DFT results

formula & symmetry & system & method & remark & result & experimental value \\
\hline
U4Co3Ni & R3m & (01-15) surface & r²SCAN & - & surface energy σ 2.06 J/m² & - \\
YCuO$_2$ & P6$_3$/mmc & - & Boltzmann equation in r²SCAN+U & - & relative contribution of phonon coherences to the lattice thermal conductivity at room temperature (BTE, r2SCAN+U) 2.78 %; κ$_{lat}$ anisotropy ratio (max/min) at room temperature from BTE calculations using r2SCAN with a Hubbard U correction 1.60; lowest directional κ$_L$ at room temperature (r2SCAN+U, phonon BTE) 17.48 W/m-K; average phonon linewidth-to-frequency ratio at room temperature from the Boltzmann transport equation with r2SCAN+U 1.56 %; mean phonon thermal conductivity κ$_{ph}$ at room temperature calculated using r2SCAN with a Hubbard U correction 21.0 W/m-K & - \\
Bi$_2$OS$_2$(001) (P4/nmm)/MgSe(100) (Fm$\bar{3}$m) & - & - & r²SCAN+rVV10 with HSE06 band edges & - & valence band offset ΔE$_v$ (positive if lower in MgSe) -0.160 eV; conduction band offset ΔE$_c$ (positive if lower in MgSe) -1.76 eV & - \\
TlCoF$_5$ & C2/c & - & r²SCAN+U & - & first-order pressure coefficient of the electronic gap 3.0 meV/GPa; theoretical hydrostatic deformation potential of the gap (dE_g/dlnV) -0.25 eV; theoretical rate of change of the minimum vertical gap with the natural logarithm of volume -0.25 eV; d(log moment)/d(log volume) 0.04; bulk modulus of elasticity 81.2 GPa & - \\
RbInC$_2$O$_6$ & R$\bar{3}$ & - & LDA & - & direction-averaged hole mass m$_h$ (harmonic mean) 2.999 m₀ & - \\
Ca2In6Ga & Cmmm & - & r²SCAN & - & V/N 26.1 Å³ per atom & - \\
ordered Ba$_{0.5}$Ca$_{0.5}$N$_2$ & C2 & -3% biaxial (001) strain at constant perpendicular cell length & HSE & doubtful: the k-mesh, or the interpolation on it, may be too coarse; without LO-TO splitting & highest-frequency Γ mode without LO–TO splitting 1686 cm^-1 & - \\
TmPdZn & Pnma & - & r²SCAN & - & electric field gradient (EFG) V$_{zz}$ at palladium nuclei 12.3 ×10²¹ V/m²; η of the EFG at Pd 0.94; magnitude of the Pd quadrupole coupling constant 197 MHz; highest ν$_{NQR}$(Pd) 52.6 MHz; electric field gradient (EFG) V$_{zz}$ at zinc nuclei -2.82 ×10²¹ V/m²; η of the EFG at Zn 0.17 & - \\
SrCa2Se3 & P-3m1 & interstitial H & DD-RSH-CAM & - & (+/-) transition level above the valence band 2.08 eV; (+/-) transition level below the conduction band 1.53 eV & - \\
Ag2TeS & Cmc21 & - & r²SCAN+rVV10 & - & average second-order on-site IFC of Ag atoms 52 N/m; average second-order on-site IFC of Te atoms 106 N/m; average second-order on-site IFC of S atoms 99 N/m & - \\
NaCeP$_2$S$_6$ & P$\bar{1}$ & - & HSE & - & theoretical band-gap energy 3.60 eV & - \\
CaLaSn2 & Amm2 & - & r²SCAN & - & avg. Bader charge (Ca) 1.36 e; avg. Bader charge (La) 1.31 e; avg. Bader charge (Sn) -1.33 e & - \\
NaIn(SeO$_4$)$_2$ & C2/m & - & r²SCAN & - & average QTAIM atomic volume of Na 8.9 Å³; average QTAIM atomic volume of In 11.5 Å³; average QTAIM atomic volume of Se 8.4 Å³; average QTAIM atomic volume of O 16.4 Å³ & - \\
ZrSe$_2$/MoTe$_2$ vdW heterojunction & - & - & r²SCAN+rVV10 with HSE06 band edges & this method failed a lab check: barrier for holes & valence band offset ΔE$_v$ (positive if lower in ZrSe$_2$) 0.768 eV & - \\
cubic InPd$_2$Tm & Fm$\bar{3}$m, No. 225 & - & r²SCAN & - & N(E$_F$) 0.45 per eV per atom & - \\
Na2O & Fm-3m & on the r2SCAN structure & RPA & - & ΔE$_f$ -1.43 eV per atom & formation enthalpy -99 kcal/mol, or -1.43 eV/atom (298 K) \\
MnCu$_4$S$_5$(100) & I$\bar{4}$ & slab thickness = 4.0 Å & BEEF-vdW & - & WF 5.67 eV & - \\
CaZrWO6 & P-31c & - & r²SCAN & - & avg. Bader charge (Ca) 1.68 e; avg. Bader charge (Zr) 2.66 e; avg. Bader charge (W) 3.14 e; avg. Bader charge (O) -1.25 e & - \\
Ca2SnSe3 & P-3m1 & - & r²SCAN+rVV10 & - & specific heat capacity at constant volume c$_V$ (T = 298 K) 0.331 J/(g K) & - \\
Ca$_2$PdSn$_6$ & Amm2 & - & r²SCAN & - & ħω_p 4.69 eV; √⟨v_F²⟩ 7.68 ×10⁵ m/s; electrical resistivity times electron MFP 18.8 ×10⁻¹⁶ Ω m²; lowest Drude plasma frequency 2.24 eV; maximum Drude plasma frequency 5.66 eV; best-axis ρλ 13.3 ×10⁻¹⁶ Ω m² & - \\
hexagonal gallium telluride & - & - & rVV10 & without LO-TO splitting & highest-frequency Γ mode without LO–TO splitting 263 cm^-1 & GaTe (P63/mmc): highest zone-centre phonon 287.1 cm⁻¹ (film, micro-Raman) \\
beta-aluminium fluoride & - & - & r²SCAN & - & E above hull 8 meV per atom; cohesive energy of the solid 5.42 eV per atom; crystal density 2.86 g/cm^3 & AlF3 (R-3c): cohesive energy 2067.5 kJ/mol (298 K, enthalpy of atomisation at 298.15 K); AlF3 (trigonal, R-3c): density 3.1 g/cm³ \\
DyFe2Ge2 & I4/mmm & (101) surface, ending in Fe over Ge & r²SCAN & - & WF 4.45 eV & - \\
ScAl$_3$N$_4$(010) (Cm) [wurtzite (11-20)] on Tm$_2$O$_2$S(0001) (P$\bar{3}$m1) & - & - & r²SCAN+rVV10 & - & interfacial work of separation 1.95 J/m²; minimum interfacial distance 1.80 Å; interface dipole -0.03 eV & - \\